First-principles data

Crystal  Functional  Cell volume per atom [Å3/atom]  experiment
baddeleyite-type TaNO  DFT-PBEsol  10.6  volume = 10.66 Å³/atom (diffraction)